First-principles data

According to BLYP, Reuss's bound, as under hydrostatic pressure, szomolnokite (FeSO4·H2O) has a bulk modulus of 38 GPa. As measured, FeSO4·H2O (C2/c) has a bulk modulus of 45 GPa (high-pressure diffraction).